We ran DFT-r2SCAN on Mg₄YLa₅ in P4/mmm, tetragonal and found that its single-crystal elastic constant C11 is 49.0 GPa, its single-crystal elastic constant C12 is 24.7 GPa, its single-crystal elastic constant C13 is 28.3 GPa, its single-crystal elastic constant C33 is 41.1 GPa, its single-crystal elastic constant C44 is 33.5 GPa and its single-crystal elastic constant C66 is 32.8 GPa.
When VN₃S₂Cl₂ in P-1, triclinic is calculated with r²SCAN+rVV10 shifted to the HSE06 gap, the index of refraction at 589 nm along a principal axis tilted 45° from a is 1.93, the index of refraction at 589 nm along a principal axis tilted 46° from a is 2.61 and the 589 nm refractive index along an indicatrix axis inclined at 38° to b is 2.91.
We ran r²SCAN+rVV10 on a random alloy of ZnGe₀.₅Sn₀.₅As₂ in I-42d, tetragonal and found that its enthalpy of formation is -0.23 eV per atom.
When holes in ZnK₃H₅ in I4/mcm, tetragonal is calculated with r²SCAN + SOC, the Seebeck coefficient S at T = 600 K and doping concentration 1e+18 cm⁻³ is 706 uV/K, the Seebeck coefficient S at T = 600 K and doping concentration 1e+19 cm⁻³ is 508 uV/K, the Seebeck coefficient S at T = 600 K and doping concentration 1e+20 cm⁻³ is 313 uV/K and the Seebeck coefficient S at T = 600 K and doping concentration 1e+21 cm⁻³ is 134 uV/K.
When a random alloy of LaTi₀.₈₇₅V₀.₁₂₅O₃ in P2₁/c, monoclinic is calculated with r²SCAN+U, the enthalpy of formation is -3.54 eV per atom.
When Al₃LiSi₆ in Cmmm, orthorhombic is calculated with time-dependent r²SCAN, the main peak position of the TDDFT energy-loss function is 16.3 eV.
When boron replacing carbon (B_C) in PtCs₂C₂ in P-3m1, trigonal is calculated with DFT-HSE06 (remark: further charges may be stable), the transition level ε(0/-) measured from the VBM is 0.91 eV and the transition level ε(0/-) measured down from the CBM is 1.02 eV.
When Mg2NbPd3 in P4/mmm (+2% biaxial strain in the (100) plane, other dimensions held) is calculated with DFT-PBEsol, the lowest zone-centre optic mode frequency (negative when imaginary) is 75.75 cm⁻¹.
We ran DFT-r2SCAN on ZnLi₂Si in P6₃/mmc, hexagonal and found that its number of 3d electrons per zinc atom in filled states is 10, its DOS-weighted average of E − EF over occupied Zn 3d states is -7.76 eV, its number of 3p electrons per silicon atom in filled states is 4.3 and its DOS-weighted average of E − EF over occupied Si 3p states is -2.56 eV.
When Cu2SCl in P-4m2 is calculated with DFT-r2SCAN, the magnetization M is 0.00 μB per atom.
We ran DFT-HSE06 on Al2B4As3PSb2 in Cm and found that its highest Γ-point phonon frequency of the simulation cell is 687.8 cm⁻¹ and its ΔH_mix relative to AlB₂P₂Sb (P3m1) and AlB₂As₂Sb (P3m1) is -23.32 meV atom⁻¹.
When Al₆Sr₄O₁₃ in I-43m, cubic is calculated with an estimate of Ce³⁺'s light (r²SCAN+U ΔSCF and a learned potential's force constants, scaled to measurement), the estimated Eem (Ce³⁺, 5d→4f) is 3.04 eV.
We ran DFT-r2SCAN on Sr6TiO8 in Fm-3m and found that its Sr RMS displacement per axis at 298 K is 0.081 Å, its Ti RMS displacement per axis at 298 K is 0.069 Å and its O RMS displacement per axis at 298 K is 0.082 Å.
When PdSe₂Br₂Cl₄ in P-1, triclinic (P = 6 GPa) is calculated with TASK (remark: doubtful: the cells may differ in a second way, such as a distortion that only some of them made, so their differences needn't come from the stated change), the calculated minimum vertical band gap is 1.584 eV.
When Cs2NaVO4 in P21/m is calculated with DFT-r2SCAN, the V quadrupolar coupling magnitude is 1.06 MHz and the highest nuclear quadrupole resonance frequency of vanadium is 0.214 MHz.
We ran DFT-r2SCAN on Sc6PtCu2 in Immm and found that its density of states at the Fermi energy including spin-orbit interaction is 0.86 per eV per atom and its E_coh (SOC) is 4.55 eV per atom.
When BeSnSb2 in I-42d is calculated with HSE06 + SOC, the intrinsic carrier concentration ni at T = 300 K is 4e+15 cm^-3, the intrinsic carrier concentration ni at T = 600 K is 5.3e+17 cm^-3 and the intrinsic carrier concentration ni at T = 900 K is 3.8e+18 cm^-3.
We ran DFT-HSE06 on GaLiTe₂ in P4₁2₁2, tetragonal and found that its calculated direct band gap is 2.49 eV and its calculated E_gap with SO coupling is 1.84 eV. Measurements on GaLiTe2 (chalcopyrite, I-42d) find a band gap of 2.41 eV (single crystal, 298 K) and a band gap of 2.31 eV.
We ran DFT-r2SCAN on Li6YLuAs4 in C2/m and found that its lowest zone-centre optic mode frequency (negative when imaginary) is 84.84 cm⁻¹.
When Hf₂Sb₃Te in Cm, monoclinic is calculated with r²SCAN+rVV10, the Hf-5d N(EF) per eV per Hf atom is 0.55, the Sb-5s N(EF) per eV per Sb atom is 0.014, the Sb-5p N(EF) per eV per Sb atom is 0.33, the Te-5s N(EF) per eV per Te atom is 0.005 and the Te-5p N(EF) per eV per Te atom is 0.096.
When Ru₄YLa in R3m, rhombohedral is calculated with DFT-r2SCAN, the bare plasma frequency ωpl is 3.25 eV, the root-mean-square Fermi velocity is 2.62 ×10⁵ m/s, the ρλ is 14.9 ×10⁻¹⁶ Ω m², the minimum plasma frequency is 2.73 eV, the ωp,max is 3.48 eV and the figure of merit ρλ along the optimal transport axis is 12.8 ×10⁻¹⁶ Ω m².
We ran DFT-r2SCAN on herbertsmithite (Cu₃ZnO₆H₆Cl₂) and found that its pressure derivative of the band gap is 8.1 meV/GPa, its calculated volumetric deformation potential of the energy gap is -0.60 eV, its calculated volume deformation potential of the minimum direct band gap is -0.60 eV, its logarithmic derivative of the magnetic moment with respect to volume is -0.01 and its bulk modulus −V(∂P/∂V) is 73.7 GPa.
When UY₃Na₃S₈ in R-3m, rhombohedral is calculated with DFT-r2SCAN, the energy offset ΔE to the next same-spin valence band is 0.04 eV.
We ran DFT-r2SCAN on FeScSi₂ in Cmce, orthorhombic and found that its shortest Fe–Si distance is 2.30 Å, its shortest Si–Si bond length is 2.35 Å and its shortest Sc–Si distance is 2.72 Å.
We ran DFT-r2SCAN on AuLa₃Si₃ in Imm2, orthorhombic and found that its bulk modulus B is 76 GPa.
When Ta in Im-3m, cubic is calculated with HSE06+D3, the elastic stiffness coefficient c33 is 308 GPa, the elastic stiffness coefficient c44 is 93.8 GPa and the elastic stiffness coefficient c66 is 93.8 GPa. Experimentally, Ta (Im-3m) has a C44 of 81.8 GPa (single crystal, 298 K, adiabatic).
We ran DFT-r2SCAN on K4CrO5 in I4 and found that its ΔE_hull is 92 meV atom⁻¹, its atomization energy per atom is 3.88 eV per atom and its D_calc is 2.87 g/cm³.
We ran DFT-r2SCAN on melt-quenched amorphous Fe–Si–B–P (56 at.% Fe, 16 at.% Si, 16 at.% B and 12 at.% P) (remark: a learned potential made the glass; this method failed its lab check) and found that its lattice thermal conductivity at 300 K is 0.77 W/(m·K).
When orthorhombic TiCaO₃ is calculated with DFT-r2SCAN, the magnetization M is 0.00 μB per atom.
We ran r²SCAN+rVV10 on C₅H₁₇N₂NaO₁₁P₂ in P-1, triclinic and found that its ΔE_hull is 133 meV atom⁻¹, its atomization energy per atom is 4.35 eV per atom and its D_calc is 1.86 g/cm³.
We ran DFT-r2SCAN on the nitrogen vacancy next to a hydrogen interstitial defect (V_N–Hᵢ) in h-BN in P6₃/mmc, hexagonal and found that its binding energy Eb for (V_N-Hᵢ)²⁺ from V_N⁺ + Hᵢ⁺ (> 0 is attractive) is -0.01 eV, its binding energy Eb for (V_N-Hᵢ)⁰ from V_N⁺ + Hᵢ⁻ (> 0 is attractive) is 3.25 eV and its binding energy Eb for (V_N-Hᵢ)⁻ from V_N⁰ + Hᵢ⁻ (> 0 is attractive) is 1.69 eV.
When La2Fe9Al in Cmmm is calculated with DFT-r2SCAN, the Al quadrupolar coupling magnitude is 8.88 MHz and the highest nuclear quadrupole resonance frequency of aluminum is 2.45 MHz.